{"compound": "B2 CuY", "method": "r²SCAN", "calculated band-gap energy [eV]": 0.00, "measured": "band gap = 0 eV (B2 (CsCl type), a metal, no gap)"}
{"compound": "lithium palladium carbide Li₂PdC₂", "space_group": "Immm", "method": "HSE", "calculated band-gap energy [eV]": 0.00}
{"compound": "barium lead phosphide Ba₅PbP₂", "space_group": "C2/c", "method": "HSE", "calculated band-gap energy [eV]": 0.55}
{"compound": "tungsten titanium vanadium oxide W₂TiVO₈", "space_group": "Immm", "system": "+2.4% biaxial strain in (001), no Poisson relaxation", "method": "LDA+U", "remark": "not the ground state", "calculated band-gap energy [eV]": 0.00}
{"compound": "argutite (GeO₂)", "method": "GGA-PBE", "calculated band-gap energy [eV]": 0.83, "measured": "band gap = 4.68 eV (rutile, 10 K, optical absorption)"}
{"compound": "magnesium beryllium arsenide MgBe₂As₂", "space_group": "P3̄m1", "method": "HSE06+D3", "calculated band-gap energy [eV]": 0.92}
{"compound": "LuSF", "space_group": "R3̄m", "method": "HSE", "calculated band-gap energy [eV]": 3.37}
{"compound": "AcOF", "space_group": "R3̄m", "method": "r²SCAN", "calculated band-gap energy [eV]": 4.38}
{"compound": "trigonal Cs3Bi2Cl9", "space_group": "P-3m1", "system": "start: HSE06", "method": "GW (G₀W₀@HSE06)", "calculated band-gap energy [eV]": 5.34, "measured": "Cs3Bi2Cl9 (Pnma): optical gap = 3.28 eV (the energy of the exciton peak, at room temperature, by spectroscopic ellipsometry, on a single crystal)"}
{"compound": "mercury cadmium chloride Hg₂CdCl₆", "space_group": "P3̄1m", "method": "TASK", "calculated band-gap energy [eV]": 3.50}
{"compound": "B2 LaMg", "space_group": "Pm-3m", "method": "DFT-LDA", "calculated band-gap energy [eV]": 0.00, "measured": "band gap = 0 eV (a metal, no gap)"}
{"compound": "Nb₉O₂₅P", "space_group": "C2", "method": "r²SCAN", "calculated band-gap energy [eV]": 2.72}
{"compound": "2H-SiC", "space_group": "P6₃mc", "system": "wurtzite input cell", "method": "GFN1-xTB (tight binding)", "calculated band-gap energy [eV]": 2.69, "measured": "band gap = 3.33 eV (optical)"}
{"compound": "Ta2H7SiAs3O18", "space_group": "P1", "system": "start: r²SCAN", "method": "GW (G₀W₀@r²SCAN)", "calculated band-gap energy [eV]": 6.65}
{"compound": "indium hafnium oxide In₂Hf₂O₇", "space_group": "C2/m", "method": "LAK", "calculated band-gap energy [eV]": 3.17}
{"compound": "Bi₂YO₄Cl", "space_group": "P4/mmm", "method": "GW (G₀W₀@PBE)", "calculated band-gap energy [eV]": 2.17, "measured": "band gap = 2.5 eV (powder, diffuse reflectance)"}
{"compound": "NaCl-type ScSe", "method": "LDA (VWN)", "calculated band-gap energy [eV]": 0.00}
{"compound": "Cs3Hg6Sn4F23", "space_group": "C2/m", "method": "HSE", "calculated band-gap energy [eV]": 3.44}
{"compound": "sodium calcium arsenide NaCaAs", "space_group": "F4̄3m", "method": "DD-r²SCANH with spin-orbit coupling", "calculated band-gap energy [eV]": 2.88}
{"compound": "cubic AlLaO₃", "space_group": "Pm3̄m", "method": "GW (G₀W₀@PBE)", "calculated band-gap energy [eV]": 4.78, "measured": "AlLaO3 (perovskite): band gap = 5.6 eV (d-state bandgap)"}
{"compound": "VTi₄CN₄", "space_group": "Immm", "system": "ε_biax = -0.5% in the (001) plane", "method": "r²SCAN", "calculated band-gap energy [eV]": 0.00}
{"compound": "titanium tantalum aluminum carbide Ti₃Ta₃Al₂C₄", "space_group": "P3̄m1", "system": "ε_biax = -0.8% in the (112̄0) plane", "method": "optB88-vdW", "calculated band-gap energy [eV]": 0.00}
{"compound": "magnesium cadmium telluride MgCdTe₂", "space_group": "P4̄m2", "method": "r²SCAN+D4", "calculated band-gap energy [eV]": 2.04}
{"compound": "(110) Cu₄OS surface", "space_group": "P4̄3m", "system": "d_slab = 9.6 Å", "method": "HSE", "remark": "doubtful: the step to a band edge, which was taken from another method's bands, may not hold here", "calculated band-gap energy [eV]": 0.87}